Simulation summary

PBEsol with the coupling to phonons gives tetragonal LaNiSi in I41md, No. 109 a Sommerfeld coefficient of 9.02 mJ/(mol K²). Experiment gives it a Sommerfeld coefficient of 8.88 mJ/(mol K²) (from the normal-state heat capacity, on a polycrystal).
PBEsol with the coupling to phonons predicts that tetragonal SrPt3P in P4mm, No. 99 has a Sommerfeld coefficient of 15.80 mJ/(mol K²). Measurements on SrPt3P (P4/nmm) find a Sommerfeld coefficient of 12.7 mJ/(mol K²) (polycrystal, specific heat).
PBEsol with the coupling to phonons gives NaCl-type ScC a Sommerfeld coefficient of 5.12 mJ/(mol K²). Experimentally, it has a Sommerfeld coefficient of 6 mJ/(mol K²) (low-temperature specific heat).
PBEsol with the coupling to phonons predicts that rhombohedral La in R-3m, No. 166 has a Sommerfeld coefficient of 8.09 mJ/(mol K²). Measurements on La (P63/mmc) find a Sommerfeld coefficient of 10.1 mJ/(mol K²) (low-temperature specific heat).
PBEsol with the coupling to phonons gives ScS in P63/mmc a Sommerfeld coefficient of 2.71 mJ/(mol K²). Experimentally, ScS (Fm-3m) has a Sommerfeld coefficient of 5.16 mJ/(mol K²) (below 9 K, from the specific heat, on a polycrystal).
PBEsol with the coupling to phonons predicts that fluorite-type CoSi2 in Fm-3m, No. 225 has a Sommerfeld coefficient of 3.30 mJ/(mol K²). As measured, it has a Sommerfeld coefficient of 3.69 mJ/(mol K²) (low-temperature specific heat).
PBEsol with the coupling to phonons predicts that tetragonal MoP in I41md, No. 109 has a Sommerfeld coefficient of 5.05 mJ/(mol K²). In experiments on MoP (P-6m2), the Sommerfeld coefficient is 2.38 mJ/(mol K²) (from the heat capacity, on a single crystal).
PBEsol with the coupling to phonons gives tetragonal LaRu2Si2 in I4/mmm, No. 139 a Sommerfeld coefficient of 5.79 mJ/(mol K²). Experiment gives it a Sommerfeld coefficient of 6.5 mJ/(mol K²) (ThCr2Si2 type).